Computed values

Compound & Space group & Method & Result & experiment \\
\hline
PtAlGe & F-43m & r2SCAN, quasi-harmonic to first order & r²SCAN orientation-averaged coefficient of linear thermal expansion at 300 K 9.2 ppm/°C; r²SCAN mean coefficient of linear thermal expansion (CLTE) between 300 and 1000 K 9.7 ppm/°C; r2SCAN Grüneisen parameter γ at 300 K 1.65; r2SCAN thermal pressure coefficient at 300 K 3.70 MPa/K & - \\
cubic Tm$_{6}$Zn$_{23}$ & #225 & r2SCAN, quasi-harmonic to first order & r²SCAN orientation-averaged coefficient of linear thermal expansion at 300 K 16.8 ppm/°C; r²SCAN mean coefficient of linear thermal expansion (CLTE) between 300 and 1000 K 17.3 ppm/°C; r2SCAN Grüneisen parameter γ at 300 K 1.82; r2SCAN thermal pressure coefficient at 300 K 4.41 MPa/K & - \\
rhombohedral niobium diboride & #166 & r2SCAN, quasi-harmonic to first order & r²SCAN orientation-averaged coefficient of linear thermal expansion at 300 K 4.9 ppm/°C; r²SCAN mean coefficient of linear thermal expansion (CLTE) between 300 and 1000 K 6.5 ppm/°C; r2SCAN Grüneisen parameter γ at 300 K 1.45; r2SCAN lattice thermal expansion coefficient (1/a)(da/dT) at 300 K 4.2 ppm/°C; coefficient of thermal expansion α$_{b}$ in the b direction at 300 K calculated with r2SCAN 4.2 ppm/°C; α$_{c}$ (300 K, r²SCAN) 6.2 ppm/°C & NbB2 (P6/mmm): linear thermal expansion coefficient = 8 10⁻⁶/K, linear thermal expansion coefficient = 5.51 10⁻⁶/K (polycrystal, in the basal plane, 298 to 1023 K, high-temperature X-ray diffraction), linear thermal expansion coefficient = 8.4 10⁻⁶/K (along c) \\
orthorhombic BNZr$_{2}$ & #63 & r2SCAN+rVV10, quasi-harmonic to first order & r²SCAN orientation-averaged coefficient of linear thermal expansion at 300 K 5.5 ppm/°C; r²SCAN mean coefficient of linear thermal expansion (CLTE) between 300 and 1000 K 6.7 ppm/°C; r2SCAN Grüneisen parameter γ at 300 K 1.39 & - \\